Computed values

## B20 cobalt monosilicide (CoSi)
PBEsol+DMFT results
electronic specific heat coefficient: 0.964 mJ/(mol K²)
observed: Sommerfeld coefficient = 1.3 mJ/(mol K²)

## zinc blende indium phosphide (InP) in F-43m
r²SCAN+rVV10 results
volume V at T = 300 K: 25.63 A^3/atom
theoretical density at a temperature of 300 K: 4.72 g/cm^3
bulk modulus K_0 in the static approximation: 71 GPa
bulk modulus of elasticity at 0 K: 70 GPa
bulk modulus of elasticity at 300 K: 69 GPa
heat capacity at constant pressure (T = 300 K): 45.2 J/(mol K)
observed: volume = 25.41 Å³/atom (diffraction), density = 4.791 g/cm³ (zinc-blende, 300 K, X-ray density from lattice constant), bulk modulus = 71 GPa (cubic), heat capacity = 45.2 J/(mol K) (zincblende, 300 K)

## Ba2ScTiS6 in R-3m
r²SCAN results
energy above hull (E_hull): 104 meV atom⁻¹
cohesive energy per atom: 4.99 eV per atom
density of states at the Fermi level: 0.52 per eV per atom
unenhanced Sommerfeld coefficient γ: 12.3 mJ/(mol K²)
mass density: 3.88 g/cm^3

## VAl in P21/m
PET-OMAD-S (machine-learned potential) results
wavenumber of the lowest-lying optical phonon at the Brillouin zone centre (negative if imaginary): 173.1 cm-1
α_V/3 (300 K): 9.295 10⁻⁶/K
Gruneisen gamma at 300 K: 1.519
constant-pressure heat capacity at 300 K: 43.98 J/(mol K)
S_298.15: 44.08 J/(mol K)

## BaCoRuAs2 in I-4m2
r²SCAN results
energy above hull (E_hull): 13 meV atom⁻¹
cohesive energy per atom: 4.47 eV per atom
density of states at the Fermi level: 0.44 per eV per atom
unenhanced Sommerfeld coefficient γ: 5.15 mJ/(mol K²)
mass density: 7.24 g/cm^3

## Ga2Al3Sb5 in C2
PET-OMAD-S (machine-learned potential) results
wavenumber of the lowest-lying optical phonon at the Brillouin zone centre (negative if imaginary): 67.75 cm-1
α_V/3 (300 K): 4.500 10⁻⁶/K
Gruneisen gamma at 300 K: 0.498
constant-pressure heat capacity at 300 K: 232.3 J/(mol K)
S_298.15: 352.2 J/(mol K)

## Ta3Ir4Al in P4/mmm
r²SCAN, quasi-harmonic to first order, at constant pressure, with the electrons' part, if any results
C_P (r²SCAN, T = 300 K): 195.2 J/(mol K)

## Sc4HfCu5 in P4/mmm
r²SCAN results
energy above hull (E_hull): 18 meV atom⁻¹
cohesive energy per atom: 4.43 eV per atom
density of states at the Fermi level: 0.68 per eV per atom
unenhanced Sommerfeld coefficient γ: 16.0 mJ/(mol K²)
mass density: 6.63 g/cm^3
E_form (SOC): -0.234 eV per atom

## VSb4 in C2/c
PBEsol+DMFT results
electronic specific heat coefficient: 18.445 mJ/(mol K²)

## TlNdS2 in R-3m
r²SCAN+rVV10 results
vib. entropy (50 K): 32.4 J/(mol K)
vib. entropy (100 K): 70.8 J/(mol K)
vib. entropy (200 K): 127.2 J/(mol K)
vib. entropy (298 K): 164.0 J/(mol K)
vib. entropy (600 K): 232.0 J/(mol K)
vib. entropy (1000 K): 282.4 J/(mol K)

## Ba4SrTe5 in R-3m
r²SCAN+rVV10 results
vib. entropy (50 K): 96 J/(mol K)
vib. entropy (100 K): 229 J/(mol K)
vib. entropy (200 K): 390 J/(mol K)
vib. entropy (298 K): 487 J/(mol K)
vib. entropy (600 K): 660 J/(mol K)
vib. entropy (1000 K): 788 J/(mol K)

## Cu5Zn8 with Pd on 5 of 10 Cu sites and Pb on 5 of 16 Zn sites
r²SCAN results
remark: it fails the test of stability
relative volume change upon formation from the pure elements: -4.30 %
formation energy: -0.1031 eV/atom
decomposition energy (compound minus competing phases): 0.1771 eV/atom

## LaCo3B2 in P6/mmm
r²SCAN results
energy above hull (E_hull): 92 meV atom⁻¹
cohesive energy per atom: 5.35 eV per atom
density of states at the Fermi level: 0.33 per eV per atom
unenhanced Sommerfeld coefficient γ: 4.68 mJ/(mol K²)
mass density: 8.19 g/cm^3

## amorphous zirconium tantalum niobium oxide (Ta/(Zr+Ta+Nb) = 0.28, Nb/(Zr+Ta+Nb) = 0.22)
r²SCAN+rVV10 results
remark: a learned potential made the glass
vibrational entropy at 300 K: 2.32 k_B per atom
ZPE: 70.5 meV atom⁻¹

## amorphous magnesium aluminum silicon oxide (Al/(Mg+Al+Si) = 0.35, Si/(Mg+Al+Si) = 0.26)
r²SCAN+rVV10 results
remark: a learned potential made the glass
vibrational entropy at 300 K: 1.73 k_B per atom
ZPE: 89.6 meV atom⁻¹

## dimolybdenum carbide (Mo2C) in P-3m1
r²SCAN results
molar heat capacity at constant volume at 50 K: 8.4 J/(mol K)
molar heat capacity at constant volume at 100 K: 28.8 J/(mol K)
molar heat capacity at constant volume at 200 K: 49.2 J/(mol K)
molar heat capacity at constant volume at 298 K: 59.4 J/(mol K)
molar heat capacity at constant volume at 600 K: 69.9 J/(mol K)
molar heat capacity at constant volume at 1000 K: 72.9 J/(mol K)
observed: Mo2C (phase not stated): heat capacity = 60.21 J/(mol K) (298.15 K)

## In3O2F5 in Pnma
r²SCAN results
vib. entropy (50 K): 14 J/(mol K)
vib. entropy (100 K): 56 J/(mol K)
vib. entropy (200 K): 150 J/(mol K)
vib. entropy (298 K): 226 J/(mol K)
vib. entropy (600 K): 384 J/(mol K)
vib. entropy (1000 K): 507 J/(mol K)

## Ta2SiO7 in C2
PET-MAD, harmonic, at constant volume, on a structure that the potential relaxed and DFT didn't results
constant-volume heat capacity C_V at 298 K (MLIP, harmonic approximation): 177 J/(mol K)

## Sc4RuIr3 in I4/mmm
r²SCAN results
energy above hull (E_hull): 1 meV atom⁻¹
cohesive energy per atom: 6.50 eV per atom
density of states at the Fermi level: 0.29 per eV per atom
unenhanced Sommerfeld coefficient γ: 5.44 mJ/(mol K²)
mass density: 10.82 g/cm^3
E_form (SOC): -1.009 eV per atom

## amorphous hafnium lanthanum oxide (Hf0.92La0.08O1.96)
r²SCAN+rVV10 results
remark: a learned potential made the glass
vibrational entropy at 300 K: 2.49 k_B per atom
ZPE: 66.4 meV atom⁻¹

## HfTi2Si in Cmcm
r²SCAN results
energy above hull (E_hull): 63 meV atom⁻¹
cohesive energy per atom: 5.64 eV per atom
density of states at the Fermi level: 0.85 per eV per atom
unenhanced Sommerfeld coefficient γ: 8.04 mJ/(mol K²)
mass density: 7.22 g/cm^3
E_form (SOC): -0.536 eV per atom

## GaPSe4 in I-4
r²SCAN+rVV10 results
vib. entropy (50 K): 33.0 J/(mol K)
vib. entropy (100 K): 82.8 J/(mol K)
vib. entropy (200 K): 159.0 J/(mol K)
vib. entropy (298 K): 211.2 J/(mol K)
vib. entropy (600 K): 310.8 J/(mol K)
vib. entropy (1000 K): 386.4 J/(mol K)

## Y4BiTeSe2 in P2/m
r²SCAN+rVV10 results
energy above hull (E_hull): 32 meV atom⁻¹
cohesive energy per atom: 5.17 eV per atom
density of states at the Fermi level: 0.39 per eV per atom
unenhanced Sommerfeld coefficient γ: 7.28 mJ/(mol K²)
mass density: 6.61 g/cm^3
E_form (SOC): -1.682 eV per atom

## RbCdPO4 in P21/m
r²SCAN results
vib. entropy (50 K): 23.8 J/(mol K)
vib. entropy (100 K): 63.7 J/(mol K)
vib. entropy (200 K): 126.7 J/(mol K)
vib. entropy (298 K): 173.6 J/(mol K)
vib. entropy (600 K): 274.4 J/(mol K)
vib. entropy (1000 K): 357.7 J/(mol K)